First-principles data

With optB86b-vdW, we obtain for SrMgH2F2 (space group Cmc21) a volume of 13.1 Å³/atom.

Calculations on CuGaO2 (space group R-3m) (temperature: 300) with Boltzmann equation in PET-MAD, on a structure that the potential relaxed and DFT didn't yield a mean lattice thermal conductivity at 300 K by the Boltzmann equation in a learned potential of 26.21 W/(m K), a lattice thermal conductivity in its best direction at 300 K by the Boltzmann equation in a learned potential of 42.37 W/(m K), a lattice thermal conductivity in its worst direction at 300 K by the Boltzmann equation in a learned potential of 18.12 W/(m K), a ratio of the best direction's lattice thermal conductivity to the worst's at 300 K by the Boltzmann equation in a learned potential of 2.34, a mean lattice thermal conductivity with one isotope of each element at 300 K by the Boltzmann equation in a learned potential of 26.73 W/(m K) and a mean width of the phonons, as a share of their frequency, at 300 K by the Boltzmann equation in a learned potential of 2.1 %.

Calculations on VTa (space group No. 221) with PBE (remark: doubtful: it includes the strain energy of another functional's geometry) yield an energy of mixing from V and Ta in the Im-3m structure of 25.85 meV/atom.

Calculations on zinc(II) chloride (space group No. 162) with r2SCAN yield a density of 3.76 g/cm³, an energy above competing phases of 106 meV/atom and a cohesive energy of 2.63 eV/atom. Experimentally, ZnCl2 (phase not stated) has a cohesive energy of 2.671 eV per atom (298 K). Experimentally, ZnCl2 (α, I-42d) has a density of 2.91 g/cm³.

With Boltzmann equation in PET-OMAD (on a structure that the potential relaxed and DFT didn't), we obtain for rutile hafnium(IV) oxide (space group No. 136) (temperature: 300) a mean lattice thermal conductivity at 300 K by the Boltzmann equation in a learned potential of 19.99 W/(m K). In the lab, HfO2 (monoclinic, P21/c) shows a thermal conductivity of 1.67 W/(m K) (311 K).

Calculations on MoNaN2 (space group No. 160) with r2SCAN yield a density of 5.52 g/cm³, an energy above competing phases of 79 meV/atom, a cohesive energy of 4.53 eV/atom and a states at Fermi level of 0.50 per eV per atom.

With r2SCAN+rVV10, averaged at 300 K, we obtain for ScNbIr2Bi2 (space group I-42d) a mean hole mass of 1.14 mₑ.

Calculations on NaKTe (space group No. 129) with r2SCAN+D3(BJ) yield a volume of 33.9 Å³/atom. Measurements on NaKTe (Pnma) find a volume of 33.78 Å³/atom (diffraction).

Calculations on Fe2MgO3 (space group No. 164) with HSE06 yield a volume of 9.8 Å³/atom.

With r2SCAN+rVV10, we obtain for Ni2CsSe3 (space group No. 166) an energy of formation of -0.67 eV/atom.

With optB86b-vdW, we obtain for NbON (space group I41md) an energy of formation of -1.83 eV/atom.

Calculations on a 2D sheet of Mo2WS3Se3 (space group No. 8) (1 layer) with PET-OMat-S+D3(BJ) (machine-learned potential) yield a cleavage energy of 0.52 J/m2.

Calculations on Ge3Br4Cl2 (space group P-1) with r2SCAN+rVV10 yield a static permittivity of 50.8.

With Quantum ESPRESSO (PBE), we obtain for a 10 um, 1E16/cm3 doped 3C-AlGaN2 drift region a breakdown voltage of 1430 V, a log10 of the tunnelling current at breakdown of -6.44 A/cm², a field at which electrons ionise 10⁴ times per cm of 3.22 MV/cm, an electrons' drift velocity at breakdown of 1.05 10⁷ cm/s and a holes' ionisation threshold of 3.75 eV.

With PBEsol, we obtain for rock-salt ZrN (space group Fm-3m) (+3.6% biaxial strain in the (001) plane) a volume of 12.5 Å³/atom. Experiment gives unstrained ZrN (Fm-3m) a volume of 11.99 Å³/atom (diffraction).

Calculations on wurtzite zinc monoxide (-2% uniaxial strain along [0001]) with PET-OMAD-S+D3(BJ) (machine-learned potential) yield a volume of 11.5 Å³/atom. In experiments on unstrained ZnO (P63mc), the volume is 11.80 Å³/atom (diffraction).